Calculations on PdPt<sub>2</sub>S<sub>6</sub> (P-3m1) with r2SCAN+rVV10 yield a theoretical bandgap of 0.70 eV.
Calculations on ScPtCu4 (F-43m) with DFT (r2SCAN) yield a theoretical density of 10.27 g/cm3, a formation energy with respect to competing phases of 20 meV per atom, an atomisation energy per atom of 4.63 eV/atom and an electronic DOS g(E<sub>F</sub>) of 0.76 per eV per atom.
With DFT (r2SCAN), we obtain for Hf3Pd4Bi4 (Amm2) an E<sub>f</sub> of -0.51 eV/atom.
Calculations on Ba<sub>2</sub>ZrGeO<sub>6</sub> (Fm-3m) with DFT (PBEsol) yield a static relative permittivity of 25.0.
With DFT (PBEsol), we obtain for Sr2ZnN2 (I4/mmm) (+1.5% biaxial strain in the (001) plane) a wavenumber of the lowest-lying optical phonon at the Brillouin zone centre (negative if imaginary) of 110.2 cm^-1, a directionally averaged lattice thermal conductivity κ<sub>L</sub> at room temperature of 5.002 W/m·K, a lattice thermal conductivity perpendicular to the c axis at room temperature of 4.385 W/m·K, a κ<sub>L</sub>,c(300 K) of 6.237 W/m·K and a mean κ<sub>lat</sub> of the monoisotopic crystal at room temperature of 5.090 W/m·K.
Calculations on rock-salt ZnO (Fm-3m) with DFT-LDA (remark: without LO-TO splitting) yield a highest Γ-point phonon frequency of 251 cm^-1. When ZnO (P63mc) is measured, the highest zone-centre phonon is 551.7 cm⁻¹ (single crystal, 10 K, inelastic neutron scattering).
With r2SCAN+rVV10, we obtain for NaTl2TaTe4 (I-42m) a static relative permittivity of 20.8.
With hybrid DFT (HSE06), we obtain for ScGe2F7 (Immm) a theoretical bandgap of 5.08 eV.
Calculations on hexagonal La2O3 (P-3m1) with WC (remark: doubtful) yield a reciprocal of the direction-averaged inverse hole effective mass of 1.880 m_e.
Calculations on Mg<sub>2</sub>Pt<sub>2</sub>Al<sub>5</sub>B (P4/mbm) with DFT (r2SCAN) yield a theoretical density of 6.09 g/cm3, a formation energy with respect to competing phases of 318 meV per atom, an atomisation energy per atom of 4.22 eV/atom and an electronic DOS g(E<sub>F</sub>) of 0.28 per eV per atom.
With r2SCAN, from the Fermi surface, we obtain for Y2Ga2AlSi (P-6m2) a mean plasma energy ħω_p of 4.41 eV.
With PET-OMAD-S (machine-learned potential), we obtain for B2 ScAg (Pm-3m) a VRH shear modulus G of 32.17 GPa, an E<sub>VRH</sub> of 85.75 GPa, a c<sub>11</sub> of 107.4 GPa, a c<sub>12</sub> of 74.56 GPa, a c<sub>44</sub> of 50.31 GPa and a VRH Poisson's ratio of 0.333.
Calculations on N substituting for O (NO) (site 2 of 3) in TiSi<sub>3</sub>O<sub>8</sub> (Immm) (sublattice concentration 1/24) with DFT (PBE) yield a total spin moment per cell of 1 μB and a largest single-site spin moment (m<sub>max</sub>) of 0.880 μB.
With r2SCAN+rVV10 with independent particles and HSE06's gap, at 589 nm, we obtain for RbAgBr2 (Cmcm) a refractive-index anisotropy Δn at 589 nm (when below the direct energy gap) of 0.041 and a refractive index n at 589 nm (below the direct band gap) of 1.87.
With DFT (PBE), we obtain for A15 V<sub>3</sub>Si (Pm-3n) an electronic DOS in a window of about ±0.2 eV centered on the Fermi energy of 1.529 states/eV per atom.
With r2SCAN+rVV10, we obtain for MoBr<sub>3</sub> (P-62m) a maximum local magnetic moment of 1.44 μB and a net magnetization of 0.21 T.